DFT results

Task: estimate the r2SCAN+rVV10 result for orthorhombic sodium trichloromercurate (NaHgCl3) [Pnma].
Answer: m_e* along c 0.53 m₀, effective mass of electrons along the crystallographic b axis 0.61 m₀ and effective mass of electrons along the crystallographic a axis 0.64 m₀

Task: estimate the DFT (r2SCAN) result for monoclinic AgCNS [C2/c] (uniaxial strain ε = -3% along [100]).
Answer: hole effective mass (harmonic mean over directions) 1.421 m₀, total energy per atom referenced to zero strain 0.530 meV per atom and stress along the uniaxial loading direction (positive for tension) -0.271 GPa

Task: estimate the DFT (r2SCAN) result for tetragonal Ag3Cu [P4/nmm].
Answer: formation energy 0.04 eV per atom

Task: estimate the DFT (r2SCAN) result for orthorhombic Y2Pt2Ga [Immm].
Answer: mean net atomic charge of Y from Bader analysis 1.72 e, mean net atomic charge of Pt from Bader analysis -1.64 e and mean net atomic charge of Ga from Bader analysis -0.17 e

Task: estimate the PBEsol+U result for Ba2V3O9 [P21] (remark: signs depend on the cell's orientation).
Answer: e34 component of the piezoelectric stress tensor -0.07 C m⁻² and e36 component of the piezoelectric stress tensor 0.01 C m⁻²

Q: What does hybrid DFT (HSE06) give for triclinic lithium pyrophosphate (Li4P2O7) [P-1]?
A: The volume per atom is 11.0 Å³ per atom.
Experiment gives Li4P2O7 (P21/c) a volume of 10.96 Å³/atom (diffraction).

Task: estimate the hybrid DFT (HSE06) result for scheelite lanthanum niobate.
Answer: formation energy -3.27 eV per atom

Task: estimate the G0W0+BSE result for trigonal AlSiO3 [P-31m] (biaxially strained by +1.5% in the (0001) plane).
Answer: binding energy of the lowest Q = 0 exciton 0.877 eV, spectral position of the lowest-energy bright exciton 7.139 eV and refractive index at 589 nm including excitonic effects 1.736

Task: estimate the DFT (r2SCAN) result for tetragonal Ti3NbPd2 [P4/mmm].
Answer: resistivity–mean free path product along the worst axis 14.1 ×10⁻¹⁶ Ω m²

Q: What does r2SCAN+rVV10 give for monoclinic K3PmY2S6 [C2/m]?
A: The formation energy is -2.19 eV per atom.

Q: What does r2SCAN with HSE06 band edges give for a Ca self-interstitial (Ca_i) in γ-dicalcium silicate (at the chemical potential limit most favorable to the defect)?
A: The defect formation energy at mid-gap is 0.49 eV.

Task: estimate the DFT (r2SCAN) result for a dilute Si impurity in tetragonal SrCu4Sn2 [I4/mcm] (remark: it replaces Sn; with a chemical potential of -0.28 eV for the replaced atom).
Answer: heat of solution with respect to the pure elemental solute -0.17 eV

Q: What does DFT (r2SCAN) give for cubic Ca6Si2ON [Fm-3m]?
A: The interband ε_2 at 0.5 eV is 5.4, the interband ε_2 at 0.75 eV is 3.0, the interband ε_2 at 1 eV is 2.3, the interband ε_2 at 1.25 eV is 1.7, the interband ε_2 at 1.5 eV is 1.0 and the interband ε_2 at 2 eV is 2.0.

Task: estimate the hybrid DFT (HSE06) result for trigonal LiPt2Au9 [P-3m1].
Answer: B_0 146 GPa

Task: estimate the r2SCAN+rVV10 result for monoclinic Y2Sc2CBr4Cl [C2/m].
Answer: volume per atom 23.6 Å³ per atom

Task: estimate the GAM result for trigonal PtSn2Ta2S10 [P-3m1] (keeping the PtSn2V2S10 lattice).
Answer: calculated bandgap energy 0.00 eV

Q: What does r2SCAN+U and HSE06 give for La2CoGeO6 [P21/c]?
A: The static ε_r is 22.8.

Q: What does r2SCAN + spin-orbit coupling give for orthorhombic Fe3Cu [Cmmm]?
A: The μ_orb of Cu (spins ∥ c) is 0.010 Bohr magnetons.

Task: estimate the DFT (r2SCAN) result for monoclinic Cs2SrSnO3 [P21/m].
Answer: net spin moment 0.00 μB/atom

Task: estimate the DFT (r2SCAN) result for tetragonal Sr2PdGa3Al4 [P-4m2].
Answer: real part ε_1 of the complex permittivity for 633 nm light 8.6 and imaginary part of the dielectric constant at a wavelength of 633 nm 21

Q: What does PET-OMat-S (machine-learned potential) give for rhombohedral PbMnF6 [R-3m]?
A: The elastic stiffness coefficient c44 is 19.06 GPa, the Poisson's ratio ν_H in the Hill approximation is 0.410, the aggregate compressional wave velocity V_P is 3.448 km/s, the shear sound speed (polycrystalline) is 1.343 km/s and the elastic-constant Debye temperature T_D is 190.5 K.

Q: What does r2SCAN+rVV10 give for Y5Sb4P [I4/mmm]?
A: The g(E_F) is 0.11 per eV per atom.

Q: What does DFT (r2SCAN) give for triclinic U3O8(OH)2 [P-1]?
A: The averaged U self-IFC is 690 N/m, the averaged O self-IFC is 231 N/m and the averaged H self-IFC is 257 N/m.

Q: What does DFT-PBEsol give for hexagonal Ni2TaSi [P63/mmc]?
A: The ρ is 10.75 g/cm³, the E_compound − E_competing phases is 84 meV per atom and the D(E_F) is 0.69 per eV per atom.